Simulation summary

SrBiFeO4 (space group P21/m) / HSE06 / calculated direct band gap: 3.82 eV / calculated Eg^SOC: 3.59 eV
trigonal CaGeSeO6 (space group P312, trigonal) / r²SCAN / electron Fröhlich coupling constant: 2.10 / polaron binding energy for electrons: 154 meV / e⁻ polaron eff. mass: 0.90 m_0 / average energy of the polar longitudinal-optic modes: 71 meV
cubic tin monophosphide, (110) slab, outermost layer a half layer of SnP, subsurface SnP / r²SCAN / outward relaxation of surface Sn atoms relative to the slab center: -0.21 Å / outward relaxation of surface P atoms relative to the slab center: 0.03 Å
cubic perovskite strontium metasilicate, (001) in-plane biaxial strain of -1% / rigid-ion Morse (force field) / V/N: 10.4 Å³/atom; vs observed: unstrained SrSiO3 (C2/c): volume 14.87 Å³/atom (293 K, diffraction)
hexagonal RbKRh2O4 (space group P-6m2, hexagonal) / r2SCAN shifted to the HSE06 gap / absorption threshold for vertical transitions at α = 1 μm⁻¹: 3.57 eV / calculated absorption threshold measured from the band-gap energy: 0.38 eV / absorption threshold for vertical transitions at α = 10 μm⁻¹: 3.68 eV / direct contribution to the absorption coefficient at 589 nm: 0.00 per μm / ideal solar cell efficiency for a 0.5 μm thick absorber with direct absorption only: 0.9 %
diamond-cubic Ge (space group Fd-3m), As on Ge's site next to As on Ge's site / HSE06 / spin magnetic moment in the +2 charge state: 0 μB / spin magnetic moment in the +1 charge state: 1 μB / spin magnetic moment in the 0 charge state: 0 μB
hexagonal TlNb6Te3S5 (space group P-6, hexagonal) / r2SCAN+rVV10, from the optical spectrum / plasma frequency of the Drude term: 1.96 eV
cubic YPt4Ge12 (space group Im-3, cubic) / r²SCAN / electron occupation of the 4p subshell per germanium atom: 2.6 / occupied Ge 4p band center relative to the Fermi level: -3.33 eV